First-principles data

* LuZnBe(PO₄)F₄ (I-4m2): a hybrid's calculation of manganese's light (HSE06 ΔSCF on r2SCAN+U's structure, scaled to measurement) emission energy Eem of Mn²⁺ 2.61 eV
* Ca₂SnO₄ (Pbam): a hybrid's calculation of manganese's light (HSE06 ΔSCF on r2SCAN+U's structure, scaled to measurement) emission energy Eem of Mn²⁺ 1.766 eV